Simulation summary

According to r²SCAN, Be-doped GaAs (10^19.15 cm⁻³) grown at 1000 °C with an anion share of 0.3 has a log10 p (cm^-3) of 19.15, a common logarithm of the compensating charge per cubic centimetre of 12.41, a log10 of the solubility limit in cm⁻³ of 20.51 and a supersaturation expressed as a chemical potential difference of -0.752 eV.
At the DFT (r2SCAN) level, 3R-Fe2Ga2S5 shows a ρ of 3.90 g/cc, an energy relative to the most stable decomposition products of 54 meV per atom and a cohesive energy of 3.95 eV atom⁻¹.
At the SCC-DFTB (tight binding) level, Si-II shows a D(E) averaged from about 0.2 eV below to about 0.2 eV above EF of 0.403 states/eV per atom, an average Fermi velocity of 10.90 10⁵ m/s and an E − E_lonsdaleite of 398.0 meV per atom.
According to a learned potential, quasi-harmonic to first order, on a structure that the potential relaxed and DFT didn't, I1 O12 V3 Zn2 (space group P2_1) has a mean linear thermal expansivity at room temperature calculated with a machine-learned force field (MLFF) of 10.4 ppm/K, an average linear CTE (300–1000 K, MLIP) of 11.3 ppm/K, a mean Grüneisen constant at room temperature using a machine-learned force field of 1.12 and a thermal pressure coefficient at room temperature from a machine-learning potential of 3.16 MPa/K.
At the RPBE level, Ge1 O4 Sn1(100) (space group P-42_1m) (6.9 Å thick) shows a theoretical lowest direct band-gap energy E_dir of 1.928 eV.
At the PBEsol+DMFT at 600 K with a fixed double counting, paramagnetic level, Co1 La1 Ni4 (space group Cmmm) (double counting: fixed, kelvin: 600) shows an Eg (DMFT, paramagnetic) of 0.0 eV, a DFT+DMFT mass enhancement factor of 2.1, a γ_DMFT per f.u. of 62.3 mJ/(mol K²), a largest screened local moment along one axis from paramagnetic DMFT of 1.0 μB and a largest equal-time local moment along one axis in DMFT of 1.64 μB.
According to PBEsol, harmonic, Ge1 Hf1 Si1 (space group Cmcm) (element: Ge) has a minimum PBEsol ω_opt at Γ (< 0 if imaginary) of 90 1/cm, a PBEsol maximum zone-center phonon frequency without the nonanalytic term of 310 1/cm, a PBEsol-calculated frequency of the lowest-lying cell-doubling phonon (negative for an unstable mode) of 61 1/cm, a largest imaginary phonon frequency from PBEsol (shown as negative, 0 if none) of 0 1/cm, an ω_max (PBEsol phonons) of 322 1/cm and a ⟨ωph⟩ from PBEsol of 197 1/cm.
At the evGW0 from PBE level, Ba1 C1 F1 Na1 O3 (space group P-6m2) shows an Eg^dir (evGW₀) of 7.03 eV.
According to DFT-PBEsol, B1 Ni1 Ti1 (space group Cmcm) (compare: mixture) has a PBEsol equilibrium volume of 10.24 Å³ per atom and an energy of formation ΔEf (GGA-PBEsol) of -0.732 eV atom⁻¹.
According to PBEsol with the coupling to phonons, Hg2 La1 Lu1 (space group Fm-3m) has a linear specific heat coefficient of 16.24 mJ/(mol K²).
According to r²SCAN+U, Fe11 O16 (space group P1) has a largest site-resolved magnetic moment of 3.95 μB, a Js of 0.15 T and an energy gain of the FM state over the most stable alternative spin configuration of -132 meV per magnetic atom.
According to DFT-PBE, F1 K1 (space group Fm-3m) has a theoretical E_gap of 5.94 eV. In the lab, it shows a band gap of 10.8 eV.